DFT results

CsAgSrCl4 (space group P21/m)
functional: HSE06 hybrid DFT
calculated minimum direct energy gap: 4.80 eV
calculated E_gap with SO coupling: 4.71 eV

black orthorhombic CsPbI3, at the r2SCAN+rVV10 geometry
functional: G₀W₀@HSE06
calculated minimum direct energy gap: 3.10 eV

monoclinic LiSr2LaBe2(CO3)6 (space group C2)
functional: r2SCAN meta-GGA
calculated minimum direct energy gap: 5.24 eV

rhombohedral perovskite LaCuO3
functional: HSE06 hybrid DFT
calculated minimum direct energy gap: 2.34 eV
D_calc: 7.27 g/cm^3
energy relative to the most stable decomposition products: 72 meV atom⁻¹

tetragonal Sr3Zn4As2O4 (space group I4/mmm)
functional: HSE06 hybrid DFT
calculated minimum direct energy gap: 1.15 eV
calculated E_gap with SO coupling: 1.05 eV
D_calc: 5.72 g/cm^3
energy relative to the most stable decomposition products: 45 meV atom⁻¹

triclinic K3Ag2CoF9 (potassium silver cobalt fluoride) (space group P-1)
functional: HSE06 hybrid DFT
calculated minimum direct energy gap: 0.65 eV

monoclinic Tl3Sr2YO8 (thallium strontium yttrium oxide) (space group P21/m)
functional: HSE06 hybrid DFT
calculated minimum direct energy gap: 2.09 eV

monoclinic Na2CuCoF6 (sodium copper cobalt fluoride) (space group P21/c)
functional: r2SCAN+U
calculated minimum direct energy gap: 0.72 eV

orthorhombic BaCu2Te2 (barium copper telluride) (space group Pnma)
functional: HSE06 hybrid DFT
calculated minimum direct energy gap: 1.23 eV
calculated E_gap with SO coupling: 1.05 eV

MoO3 (space group R-3)
functional: HSE06 hybrid DFT
calculated minimum direct energy gap: 4.23 eV
expt.: MoO3 (orthorhombic alpha-MoO3, Pnma): smallest direct gap 3.2 eV (nanostructure, diffuse reflectance spectroscopy)

orthorhombic KSrAsO4 (space group P212121)
functional: HSE06 hybrid DFT
calculated minimum direct energy gap: 6.01 eV
calculated E_gap with SO coupling: 6.00 eV

orthorhombic antiperovskite Ca3GeO (space group Pnma)
functional: HSE06 hybrid DFT
calculated minimum direct energy gap: 0.68 eV
calculated E_gap with SO coupling: 0.63 eV
expt.: Ca3GeO (Imma): band gap 0.8 eV (powder, diffuse reflectance)